## Ga$_{3}$Al$_{2}$PSb$_{4}$ (No. 160)
r2SCAN meta-GGA results
unit cell dimension a: 4.260 Å
cell length c: 52.23 Å
crystal density: 4.740 g/cm³
average distance from each atom to its closest neighbor: 2.569 Å

## cubic Laves phase HfV$_{2}$
rev-vdW-DF2 results
unit cell dimension a: 7.255 Å
experimental value: a = 7.4 Å (C15 Laves, 298 K)

## C15 TaV$_{2}$ (No. 227)
BEEF-vdW results
unit cell dimension a: 7.136 Å
experimental value: a = 7.16 Å (diffraction)

## forsterite (Mg2SiO4) (Pnma)
DFT-LDA results
unit cell dimension a: 10.059 Å
lattice constant b: 5.907 Å
cell length c: 4.714 Å
experimental value: a = 10.19, b = 5.978, c = 4.753 Å (diffraction, on the paper's own axes)

## ordered SnS$_{0.5}$Se$_{1.5}$ (No. 8), Cm ordering, 50% unlike pairs
r2SCAN+D3(BJ) results
unit cell dimension a: 11.12 Å
lattice constant b: 6.597 Å
cell length c: 6.345 Å
crystal density: 4.368 g/cm³
average distance from each atom to its closest neighbor: 2.488 Å

## Ba$_{3}$ScHf$_{2}$O$_{9}$ (No. 164)
r2SCAN meta-GGA results
unit cell dimension a: 5.911 Å
cell length c: 7.247 Å

## calcite-type gallium orthoborate
vdW-DF3-opt2 results
unit cell dimension a: 4.607 Å
cell length c: 14.239 Å
experimental value: a = 4.571, c = 14.192 Å (single crystal, 293 K, single-crystal X-ray diffraction)

## In$_{2}$AlN$_{3}$ (No. 156), pressurized to 10 GPa
r2SCAN meta-GGA results
unit cell dimension a: 3.312 Å
cell length c: 8.260 Å
crystal density: 6.320 g/cm³
average distance from each atom to its closest neighbor: 1.983 Å
distance from aluminum to the closest atom in its first coordination shell: 1.827 Å
maximum first-shell Al–neighbour separation r$_{max}$: 1.981 Å

## MgLa$_{2}$GeO$_{6}$ (No. 148)
HSE06 hybrid DFT results
unit cell dimension a: 5.514 Å
cell length c: 13.29 Å
crystal density: 6.702 g/cm³
average distance from each atom to its closest neighbor: 2.013 Å
distance from lanthanum to the closest atom in its first coordination shell: 2.420 Å
maximum first-shell La–neighbour separation r$_{max}$: 2.420 Å

## 4Hb-TaS2 (P63/mmc), Br substituting for S (site 1 of 2), 1 in 24
r2SCAN+D3(BJ) results
unit cell dimension a: 3.352 Å
cell length c: 23.90 Å
average nearest-neighbor distance at the 3-coordinate dopant site: 2.747 Å
volumetric strain based on volume per atom: 1.280 %

## Ga4PAsSb2 (Amm2)
HSE06 hybrid DFT results
unit cell dimension a: 4.135 Å
lattice constant b: 8.271 Å
cell length c: 11.73 Å
crystal density: 5.201 g/cm³
average distance from each atom to its closest neighbor: 2.485 Å
distance from gallium to the closest atom in its first coordination shell: 2.426 Å

## TaVRh2 (P4/mmm)
r2SCAN meta-GGA results
unit cell dimension a: 2.787 Å
cell length c: 3.742 Å
crystal density: 12.50 g/cm³
average distance from each atom to its closest neighbor: 2.717 Å
average distance from V to its 12 nearest neighbors: 2.741 Å
average distance from Ta to its 12 nearest neighbors: 2.741 Å

## B2 LuPd
rVV10 results
unit cell dimension a: 3.459 Å
experimental value: a = 3.415 Å (CsCl type)

## Ba$_{2}$GdInTe$_{5}$ (No. 36)
vdW-DF3-opt2 results
unit cell dimension a: 4.557 Å
lattice constant b: 20.147 Å
cell length c: 14.069 Å
experimental value: a = 4.501, b = 20.064, c = 14.078 Å (153 K, diffraction, on the paper's own axes)

## In2GaAlO6 (P-6m2), +0.8% biaxial strain in the (0001) plane
r2SCAN meta-GGA results
unit cell dimension a: 3.319 Å
cell length c: 11.89 Å
crystal density: 6.184 g/cm³
average distance from each atom to its closest neighbor: 1.964 Å
distance from indium to the closest atom in its first coordination shell: 2.189 Å
maximum first-shell In–neighbour separation r$_{max}$: 2.190 Å

## C8H6N2O2Te4 (P-1)
r2SCAN+D3(BJ) results
unit cell dimension a: 4.188 Å
lattice constant b: 6.831 Å
cell length c: 11.71 Å
crystal density: 3.475 g/cm³
average distance from each atom to its closest neighbor: 1.364 Å
distance from hydrogen to the closest atom in its first coordination shell: 1.086 Å

## Co$_{2}$ZrSi$_{2}$ (No. 139), substitutional zinc impurity at the cobalt site, site fraction 1/10
r2SCAN meta-GGA results
unit cell dimension a: 3.732 Å
cell length c: 9.674 Å
average nearest-neighbor distance at the 4-coordinate dopant site: 2.340 Å
volumetric strain based on volume per atom: 1.449 %

## half-Heusler VCoSn (F-43m)
r2SCAN meta-GGA results
unit cell dimension a: 5.764 Å
crystal density: 7.929 g/cm³
average distance from each atom to its closest neighbor: 2.496 Å

## zirconium(IV) chloride (No. 13)
HSE06 hybrid DFT results
unit cell dimension a: 6.971 Å
lattice constant b: 8.278 Å
cell length c: 6.314 Å
angle between the a and c axes: 105.45 deg
experimental value: a = 6.361, b = 7.407, c = 6.256 Å (X-ray diffraction, on the paper's own axes)

## YV6Sn6 (P6/mmm), Ga substituting for Sn (6-fold site), 1 in 18
r2SCAN meta-GGA results
unit cell dimension a: 5.461 Å
cell length c: 9.199 Å
average nearest-neighbor distance at the 6-coordinate dopant site: 2.725 Å
volumetric strain based on volume per atom: -0.792 %

## LaO (Fddd)
DFT (PBEsol) results
unit cell dimension a: 7.759 Å
lattice constant b: 8.993 Å
cell length c: 11.20 Å
crystal density: 5.264 g/cm³
average distance from each atom to its closest neighbor: 2.363 Å

## Si$_{2}$CGe (No. 35), under uniaxial strain of +1% in the [001] direction
r2SCAN meta-GGA results
unit cell dimension a: 6.981 Å
lattice constant b: 14.01 Å
cell length c: 4.948 Å
crystal density: 3.866 g/cm³
average distance from each atom to its closest neighbor: 2.063 Å
distance from carbon to the closest atom in its first coordination shell: 1.935 Å

## Pb$_{2}$SnSe$_{3}$ (No. 10)
DFT (PBEsol) results
unit cell dimension a: 6.060 Å
lattice constant b: 6.037 Å
cell length c: 9.558 Å

## ZrMoO$_{5}$ (No. 15)
r2SCAN meta-GGA results
unit cell dimension a: 8.260 Å
lattice constant b: 8.181 Å
cell length c: 7.812 Å
β (conventional cell): 119.0 deg

## Gd$_{2}$MnFe$_{2}$ (No. 71), pressurized to 5 GPa
DFT (PBEsol) results
unit cell dimension a: 3.686 Å
lattice constant b: 5.026 Å
cell length c: 8.788 Å
crystal density: 9.815 g/cm³
average distance from each atom to its closest neighbor: 2.475 Å
distance from gadolinium to the closest atom in its first coordination shell: 2.822 Å

## C$_{3}$H$_{20}$Cl$_{2}$N$_{2}$O$_{5}$Pt (No. 2), pressurized to 1 GPa
r2SCAN+D3(BJ) results
unit cell dimension a: 6.208 Å
lattice constant b: 7.421 Å
cell length c: 12.90 Å
crystal density: 2.581 g/cm³
average distance from each atom to its closest neighbor: 1.136 Å
distance from platinum to the closest atom in its first coordination shell: 1.996 Å
experimental value: C3H20Cl2N2O5Pt (P-1): a = 6.197, b = 8.163, c = 12.978 Å (single crystal, 150 K, single-crystal X-ray diffraction, on the paper's own axes)

## MnGa4 (Im-3m)
DFT (PBE) results
unit cell dimension a: 5.598 Å
experimental value: a = 5.596 Å (cubic PtHg4 type, 300 K, powder X-ray diffraction)

## Sr2Bi2O2Se3 (C2/m), at 6 GPa
HSE06 hybrid DFT results
unit cell dimension a: 12.98 Å
lattice constant b: 3.983 Å
cell length c: 9.144 Å
crystal density: 7.162 g/cm³
average distance from each atom to its closest neighbor: 2.408 Å
distance from strontium to the closest atom in its first coordination shell: 2.417 Å

## β-Si3N4 (P63/m), Pb substituting for Si, 8.33% Pb
HSE06 hybrid DFT results
unit cell dimension a: 7.708 Å
cell length c: 2.958 Å
average nearest-neighbor distance at the 4-coordinate dopant site: 2.033 Å
volumetric strain based on volume per atom: 5.235 %

## β-lead(IV) oxide (No. 136)
vdW-DF3-opt2 results
unit cell dimension a: 5.024 Å
cell length c: 3.446 Å
experimental value: a = 4.93, c = 3.37 Å (rutile)

## Gd$_{2}$BiO$_{2}$ (No. 139), substitutional cerium impurity at the gadolinium site, dopant: Ce, 25%
DFT (PBEsol) results
unit cell dimension a: 3.901 Å
cell length c: 13.12 Å
average nearest-neighbor distance at the 4-coordinate dopant site: 2.260 Å
volumetric strain based on volume per atom: -1.267 %

## Ca$_{3}$Mg$_{2}$Al (No. 123)
r2SCAN meta-GGA results
unit cell dimension a: 3.774 Å
cell length c: 12.31 Å
crystal density: 1.855 g/cm³
average distance from each atom to its closest neighbor: 3.335 Å